DFT results

| formula | symmetry | system | experimental value | method | mean linear thermal expansion coefficient at 300 K [10⁻⁶/K] | mean Grüneisen parameter at 300 K | heat capacity at constant pressure at 300 K [J/(mol K)] | entropy at 298.15 K [J/(mol K)] |
|---|---|---|---|---|---|---|---|---|
| scheelite calcium wolframate (CaWO4) | - | - | linear thermal expansion coefficient 14.1 10⁻⁶/K (scheelite, polycrystal, 298 to 1123 K, dilatometry), Grüneisen parameter 1.177 (tetragonal, 293 K, Hill average of measured adiabatic single-crystal elastic constants), heat capacity 114.1 J/(mol K) (single crystal, 298.15 K, adiabatic calorimetry), standard entropy 126.4 J/(mol K) (single crystal, 298 K) | r2SCAN | 10.56 | 1.128 | 113.52 | 124.80 |
| AlB2-type zirconium boride (ZrB2) | - | - | linear thermal expansion coefficient 5.9 10⁻⁶/K (AlB2 type (C32), ceramic), heat capacity 48.2 J/(mol K) (C32, 298 K), standard entropy 35.84 J/(mol K) (C32) | r2SCAN | 4.844 | 1.362 | 48.51 | 35.46 |
| columbium (Nb) | Im-3m | - | linear thermal expansion coefficient 7.3 10⁻⁶/K (298 K, CRC Handbook value), Grüneisen parameter 1.58, heat capacity 25.3 J/(mol K) (annealed), standard entropy 36.4 J/(mol K) (bcc, 298.15 K) | PET-OMAD-S (machine-learned potential) | 8.255 | 1.606 | 24.30 | 37.33 |
| Ni3PdIn4 | Im-3m | - | - | r2SCAN | 18.46 | 2.920 | 205.28 | 328.00 |
| Cu3Au-type TiIr3 | - | - | - | r2SCAN | 6.743 | 2.331 | 97.56 | 132.48 |
| B2 ScPt | Pm-3m | - | - | PBEsol | 14.20 | 2.796 | 50.26 | 86.72 |
| cubic zirconium monophosphide (ZrP) | - | - | - | PET-OMAD-S (machine-learned potential) | 9.924 | 1.997 | 45.38 | 57.52 |
| zinc-blende Si0.5Ge0.5 | - | - | - | PET-OMAD-S (machine-learned potential) | 3.664 | 0.496 | 21.65 | 26.08 |
| rock-salt SnAs | Fm-3m | at 4 GPa | - | PBEsol | 11.74 | 1.787 | 49.74 | 80.62 |
| tantalum diphosphide (TaP2) | P-1 | - | - | r2SCAN | 5.230 | 1.197 | 64.83 | 67.83 |
| LaO | Fm-3m | - | - | PBEsol | 9.614 | 1.785 | 46.12 | 56.58 |
| ordered Mg0.5Cd0.5Se | P-4m2 | - | - | PBEsol | 4.057 | 0.422 | 47.14 | 76.24 |